Compound  System  Theory  Minimum static SCPH frequency in the supercell at 300 K with a machine-learned potential corrected to r2SCAN [cm^-1]  SCPH static frequency of the lowest cell-doubling phonon at 300 K with an r2SCAN-corrected MLIP [cm^-1]  Static ω(Γ) of the lowest optical branch at T = 300 K (SCPH, ML potential corrected to r2SCAN) [cm^-1]  σ^A (300 K, SCPH, r²SCAN-corrected MLIP, incl. zero-point motion)  SCPH volume V at T = 300 K with an interatomic potential corrected to the r2SCAN level [Å3/atom]  Dynamical stabilization temperature (SCPH, r2SCAN-corrected potential) [K]  lab value
tetragonal SrSnO3  temperature: 300  self-consistent phonons (a learned potential corrected by r2SCAN, on DFT's structure as the potential relaxed it when warm)  -47  -40  -47  0.23  13.41  1920  SrSnO3 (Pnma): volume = 13.13 Å³/atom (diffraction)